hexagonal ordered Ge0.25Si0.75 [P-6m2, #187], (0001)-plane biaxial strain: -3% | r2SCAN-L | volume per atom: 20 Å³/atom
trigonal AuSbAs [P3m1, #156] | rMS-RPBEl | volume per atom: 22 Å³/atom
cubic GaRhFeZr [F-43m, #216], (001)-plane biaxial strain: +0.75% | MS-PBEl | volume per atom: 15 Å³/atom
zinc-blende CdSe [F-43m, #216], +1.5% uniaxial strain parallel to [110] | r2SCAN | volume per atom: 29 Å³/atom [observed: unstrained CdSe (P63mc): volume = 28.05 Å³/atom (diffraction)]
cubic TaCoSr2O6 [Fm-3m, #225] | r2SCAN+U | volume per atom: 12 Å³/atom
cubic Cr2WV [Fm-3m, #225] | PBEsol | volume per atom: 13 Å³/atom
NaFeP [P4/nmm], at 4.5 GPa | PBEsol | volume per atom: 15 Å³/atom
Nb4B3C2 [Cmcm] | r2SCAN | volume per atom: 11 Å³/atom [observed: volume = 10.55 Å³/atom (diffraction)]
rhombohedral Sc4S [R-3m, #166], under an applied pressure of 1 GPa | HSE06 | volume per atom: 22 Å³/atom
orthorhombic Al3V13 [Amm2, #38] | r2SCAN | volume per atom: 14 Å³/atom
triclinic ordered Sn0.75Ge0.25S2 [P1, #1] | PET-MAD-S 1.6 (machine-learned potential) | volume per atom: 28 Å³/atom
10H-SiC [P3m1, #156] | r2SCAN+D4 | volume per atom: 10 Å³/atom [observed: volume = 10.34 Å³/atom (diffraction)]
cubic Laves phase Zn2Hf | LAK | volume per atom: 17 Å³/atom [observed: volume = 16.34 Å³/atom (diffraction)]
BiSb [R-3m] | r2SCAN+rVV10 | volume per atom: 33 Å³/atom
KCrF3 [I4/mcm] | r2SCAN+U | volume per atom: 15 Å³/atom [observed: volume = 14.69 Å³/atom (diffraction)]
tetragonal BaTe3 [P-42_1m, #113] | PBEsol | volume per atom: 33 Å³/atom
trigonal TiAgNaBr6 [P312, #149] | r2SCAN+rVV10 | volume per atom: 28 Å³/atom
cubic Pd2LiSi [Fm-3m, #225] | PBEsol | volume per atom: 13 Å³/atom
orthorhombic IrPd2Te2 [Ibam, #72] | r2SCAN | volume per atom: 20 Å³/atom
orthorhombic Bi2MgCs4 [Pbca, #61] | r2SCAN | volume per atom: 54 Å³/atom
monoclinic Ba3Ge2Si2 [C2/m, #12] | r2SCAN | volume per atom: 31 Å³/atom
monoclinic BiYAg2Te4 [P2/m, #10] | PET-OMat-S (machine-learned potential) | volume per atom: 30 Å³/atom
monoclinic SnBrI3 [P2_1, #4], under an applied pressure of 4 GPa | r2SCAN+D3(BJ) (remark: doubtful) | volume per atom: 35 Å³/atom
zincblende MgTe | MACE-MPA-0 (machine-learned potential) | volume per atom: 34 Å³/atom [observed: MgTe (P63mc): volume = 32.42 Å³/atom (diffraction)]